Simulation summary

- Li3BO3 (space group P21/c): HSE06+D3 calculated energy gap 7.61 eV
- VY₂B₆ (space group P6/mmm): r2SCAN calculated energy gap 0.00 eV
- SrPO3F (space group P21/c): r2SCAN calculated energy gap 6.32 eV
- Ga₂CuAsTe₂ (space group I-4m2): HSE06 calculated energy gap 0.93 eV
- GaGe₂Sb (space group I-42d), under 1.5 GPa pressure: HSE06 calculated energy gap 0.45 eV
- GaAuHf (space group P-6m2): PBEsol calculated energy gap 0.00 eV
- HfZrMoAu (space group F-43m): AM05 calculated energy gap 0.00 eV
- InIrBa₃ (space group P2₁/c): r2SCAN calculated energy gap 0.00 eV
- bcc V, +0.75% uniaxial strain parallel to [111]: r²SCAN+rVV10 calculated energy gap 0.00 eV [measured: unstrained V (Im-3m): band gap 0 eV (a metal, no gap)]
- AgCu3F7 (space group P-1): HSE06 calculated energy gap 3.39 eV
- AlMnGe (space group I4mm), spin-restricted: r2SCAN calculated energy gap 0.70 eV [measured: AlMnGe (P4/nmm): band gap 0 eV (metallic, no gap)]
- GdNdLi₂F₈ (space group I-4): HSE06 (remark: 4f levels left out) calculated energy gap 9.96 eV
- BaPbS₂O₈ (space group Pmc2₁): HSE06 calculated energy gap 6.08 eV
- InAgAu₄ (space group Cmmm): r²SCAN+SOC calculated energy gap 0.00 eV
- MnCuO₂ (space group P-1), biaxially strained by +1% in the (001) plane: LDA calculated energy gap 0.61 eV
- NiPt₆VMn (space group Fmm2): PBEsol calculated energy gap 0.00 eV